Calculated properties

At the r2SCAN level, CaLa2PtGe2 in Cmcm shows a cell volume per atom of 26.0 Å³/atom.
According to r2SCAN, La2ThO4Te in P4/mmm has a cell volume per atom of 19.3 Å³/atom.
According to PBEsol, TiNbGe in P3m1 has a cell volume per atom of 17.0 Å³/atom.
At the r2SCAN+rVV10 level, F6 Ra1 Th1 in R$\bar{3}$, no. 148 shows a cell volume per atom of 15.7 Å³/atom.
According to r2SCAN, TaWC2 in P63/mmc has a cell volume per atom of 10.7 Å³/atom.
At the r2SCAN level, H4 Ir1 Ti3 in R32, no. 155 shows a cell volume per atom of 9.1 Å³/atom.
At the r2SCAN level, Cs1 N2 Sb1 in C2/c, no. 15 shows a cell volume per atom of 27.1 Å³/atom.
According to r2SCAN, Al5 P3 Sb2 in R3m, no. 160 has a cell volume per atom of 23.9 Å³/atom.
At the r2SCAN+U level, natrochalcite-type NaNi$_2$H$_3$S$_2$O$_{10}$ shows a cell volume per atom of 9.8 Å³/atom.
In experiments on ScAuGe (P63mc) at ambient pressure, the volume is 18.34 Å³/atom (diffraction). According to WC, ScAuGe in P63mc (at 10 GPa) has a cell volume per atom of 16.9 Å³/atom.
Measurements on TlReO4 (P21/c) find a volume of 18.22 Å³/atom (diffraction). According to r2SCAN, thallium perrhenate (TlReO$_4$) in I4$_1$/amd, no. 141 has a cell volume per atom of 20.9 Å³/atom.
In the lab, unstrained ZnO (P63mc) shows a volume of 11.90 Å³/atom (298 K, diffraction). At the WC level, ZnO in F-43m (+1% biaxial strain in the (001) plane) shows a cell volume per atom of 11.8 Å³/atom.
In experiments on ZnSe (F-43m), the volume is 22.76 Å³/atom (diffraction). According to PW91, zinc selenide (ZnSe) has a cell volume per atom of 23.4 Å³/atom.
At the PET-OMat-S (machine-learned potential) level, Ag1 Pb1 in P4/nmm, no. 129 (periodic 2/2 multilayer) shows a cell volume per atom of 24.6 Å³/atom.
In the lab, unstrained SnO2 (P42/mnm) shows a volume of 11.92 Å³/atom (diffraction). According to PBEsol, rutile SnO2 in P42/mnm (+1.5% biaxial strain in the (001) plane) has a cell volume per atom of 12.5 Å³/atom.
When unstrained Au (Fm-3m) is measured, the volume is 16.88 Å³/atom (293 K, diffraction). At the r2SCAN level, gold (Au) ((001) in-plane biaxial strain of +2%) shows a cell volume per atom of 17.6 Å³/atom.
In the lab, AuGa2 (Fm-3m) shows a volume of 18.57 Å³/atom (diffraction). According to PBE+D3, fluorite-type AuGa$_2$ has a cell volume per atom of 19.0 Å³/atom.
At the PBEsol level, Ba1 Ga1 Sn1 in P6$_3$/mmc, no. 194 shows a cell volume per atom of 30.6 Å³/atom.
At the r2SCAN level, Ni3Ag2Ge in P-1 shows a cell volume per atom of 13.4 Å³/atom.
When SiC (R3m) is measured, the volume is 10.33 Å³/atom (diffraction). According to LDA, SiC in Cmmm has a cell volume per atom of 14.1 Å³/atom.
When BP (F-43m) at ambient pressure is measured, the volume is 11.77 Å³/atom (diffraction). At the PBE level, zinc-blende BP in F-43m (at 5 GPa) shows a cell volume per atom of 11.4 Å³/atom.
According to r2SCAN, NaLuW2O8 in P2 has a cell volume per atom of 12.4 Å³/atom.
In the lab, AlPO4 (P3121) shows a volume of 12.89 Å³/atom (diffraction). According to PET-MAD-S 1.6+D3(BJ) (machine-learned potential), berlinite aluminum phosphate in P3$_1$21, no. 152 has a cell volume per atom of 12.6 Å³/atom.
At the r2SCAN+rVV10 level, Bi1 Lu1 Se1 in P4/nmm, no. 129 shows a cell volume per atom of 25.7 Å³/atom.